First-principles data

crystal  space group  system  theory  remark  result  experiment
tetragonal AgFeO2  I-42d  -  PBEsol+SOC  -  calculated smallest direct gap 0.598 eV  AgFeO2 (3-layer polytype, R-3m): optical gap = 1.82 eV (powder, diffuse reflectance)
YRhAl  P-62m  -  r2SCAN meta-GGA  -  reflectance (450 nm) 57 %; reflectance (550 nm) 45 %; reflectance (633 nm) 48 %; reflectance (650 nm) 50 %  -
GdMo16O44  P1  -  r2SCAN+U  -  elastic constant (C11) 71.4 GPa; elastic constant (C12) 0.2 GPa; elastic constant (C13) 23.0 GPa; elastic constant (C22) 67.5 GPa; elastic constant (C23) 24.2 GPa; elastic constant (C33) 114 GPa  -
triclinic Ba2CaAl2As4  P-1  Ge-for-Al substitution, 1 in 8  MACE-MPA-0+D3(BJ) (machine-learned potential)  -  substitution energy 1.13 eV  -
tetragonal FeCo5  P4/mmm  -  r2SCAN meta-GGA  -  density of states within about 0.2 eV of the Fermi level 0.648 states/eV per atom; spin polarisation near the Fermi level -63.37 %; largest spin moment on one atom 2.770 μB  -
Fr2MnCl5  I4mm  -  r2SCAN with spin–orbit coupling  -  magnetic anisotropy constant 0.16 MJ/m³; magnetic anisotropy energy 0.27 meV per magnetic atom; spin magnetisation 0.17 T  -
high-pressure clinoenstatite (MgSiO3)  C2/c  O monovacancy, site 8f at 0.12 0.27 0.13  HSE06 hybrid DFT  further charges may be stable  transition level above valence band (+2/0) 2.98 eV; transition level below conduction band (+2/0) 3.65 eV  -
orthorhombic BaNiS2  Cmcm  -  r2SCAN meta-GGA  -  electron mass (along c) 0.48 m_e; electron mass (along a) 0.69 m_e; electron mass (along b) 1.2 m_e  -
Pu2Ir  P31m  Al substituting for Ir (site 2 of 2), 1 in 9  DFT (PBEsol)  -  density of states within about 0.4 eV of the Fermi level 3.282 states/eV per atom; spin polarisation near the Fermi level 78.46 %; net spin moment of the cell 100.3 μB; largest spin moment on one atom 5.105 μB  -
aragonite-type SrCO3  -  -  HSE06 hybrid DFT  -  isotropic shear modulus 31.3 GPa; isotropic Young's modulus 80.2 GPa; isotropic Poisson's ratio 0.281; elastic constant C11 75.4 GPa; elastic constant C12 31.3 GPa; elastic constant C13 40.4 GPa  shear modulus = 32 GPa (strontianite (aragonite type), single crystal, 298 K, from single-crystal stiffnesses, Brillouin spectroscopy)
rhombohedral AgNCO  R3m  on the lattice of NaNCO  HSE06 hybrid DFT  -  mean distance to the nearest neighbour 1.480 Å; mean distance from the Ag site to its 6 nearest neighbours 2.498 Å  -
tetragonal La3Ni2B2N3  I4/mmm  -  r2SCAN meta-GGA  -  vibrational free energy (50 K) 55 meV/atom; vibrational free energy (100 K) 53 meV/atom; vibrational free energy (200 K) 41 meV/atom; vibrational free energy (298 K) 21 meV/atom; vibrational free energy (600 K) -81 meV/atom; vibrational free energy (1000 K) -272 meV/atom  -
Sr2GeO4  P21/c  Si substituting for O (site 3 of 4), 1 in 16  HSEsol  -  calculated widest gap near the Fermi level 2.092 eV; calculated gap between filled and empty levels 2.092 eV  -
BaSr2AlO4F  I4/mcm  O vacancy  r2SCAN with HSE06 band edges  -  transition level above valence band (+2/+1) 2.39 eV; transition level below conduction band (+2/+1) 3.72 eV; transition level above valence band (+1/0) 3.35 eV; transition level below conduction band (+1/0) 2.77 eV; transition level above valence band (0/-1) 5.93 eV; transition level below conduction band (0/-1) 0.19 eV  -
tetragonal Cr2Ir2Co2GaSi  P-4m2  -  DFT-LDA  -  net moment 0.87 μB/atom  -
Al3Sc(111)–C54-structured TiSi2(001) interface  -  -  r2SCAN+rVV10  -  work of separation 2.91 J/m²; work of adhesion (at most twice the metal's surface energy) 2.91 J/m²; contact angle 20 degrees; spacing 2.17 Å  -
triclinic NaGdCl4  P-1  -  r2SCAN+rVV10  -  elastic constant (C44) 11.3 GPa; elastic constant (C55) 14.2 GPa; elastic constant (C66) 15.8 GPa; elastic constant (C14) -0.2 GPa; elastic constant (C15) -3.0 GPa; elastic constant (C16) -9.7 GPa  -
rhombohedral Ti5In2C3  R-3m  -  r2SCAN meta-GGA  -  mean Bader charge (Ti) 1.55 e; mean Bader charge (In) -0.82 e; mean Bader charge (C) -2.04 e  -
rhombohedral Na4Pa3NbN8  R-3m  -  r2SCAN meta-GGA  -  electron mass (in the ab plane) 3.9 m_e; electron mass (along c) 5.6 m_e  -
body-centered tetragonal In(101) on cubic CdF2(111)  -  -  r2SCAN+rVV10  -  shortest distance across 2.52 Å; interface dipole -0.551 eV  -
Pb5Sn2Se7  Immm  neutral Se vacancy (site 3 of 4), 28-atom cell, from the pure elements  r2SCAN+rVV10  doubtful: it includes the strain energy of another functional's geometry  defect formation energy 2.61 eV  -
monoclinic RbFeTe2  C2/c  -  r2SCAN+rVV10  -  nearest neighbours (Fe–Te) 2.55 Å; nearest neighbours (Rb–Te) 3.69 Å  -
rhombohedral ordered Sn0.6Si0.3Ge0.1  R3m  +0.5% uniaxial strain along [11-20]  HSE06 hybrid DFT  -  volume 29.0 Å³/atom  -
rhombohedral Ca3WO6(21-34)  R-3  terminated by Ca over CaO3, from the bulk band edges  HSE06 hybrid DFT  -  surface ionization energy 6.34 eV  -
Ba6PdS5  C2/m  -  r2SCAN+rVV10  -  mean Bader basin volume (Ba) 27.9 Å³; mean Bader basin volume (Pd) 39.6 Å³; mean Bader basin volume (S) 37.3 Å³  -
a-Si0.9La0.1O1.67N0.19/GaN  -  -  r2SCAN with hybrid band edges  a learned potential made the glass  hole barrier 0.719 eV  -
monoclinic Ca5Si2N6  C2/m  O-for-N substitution, site 8j at 0.24 0.15 0.86  r2SCAN with HSE06 band edges  -  unpaired electrons (charge +1) 0.00; unpaired electrons (charge 0) 1; unpaired electrons (charge -1) 0.00  -
orthorhombic ordered Hf0.5Zr0.5Sn2  Amm2  -  r2SCAN meta-GGA  -  colour CIELAB (L*) 79; colour CIELAB (a*) 0.00; colour CIELAB (b*) -1; colour CIELAB (C*) 1  -
orthorhombic Ca2La2Zn  Cmcm  -  BLYP  -  density of states within about 0.4 eV of the Fermi level 1.254 states/eV per atom  -
orthorhombic MgBe2Te3  Cmc2_1  -  G0W0 with spin-orbit coupling  -  calculated band gap 3.51 eV  -
Hf3MoSi2  Cmmm  -  HSE06 hybrid DFT  -  lowest optical phonon at the zone centre (negative if imaginary) 100.5 cm⁻¹  -
Mn2GaGe  I4/mmm  -  r2SCAN meta-GGA  -  bulk modulus 79 GPa  -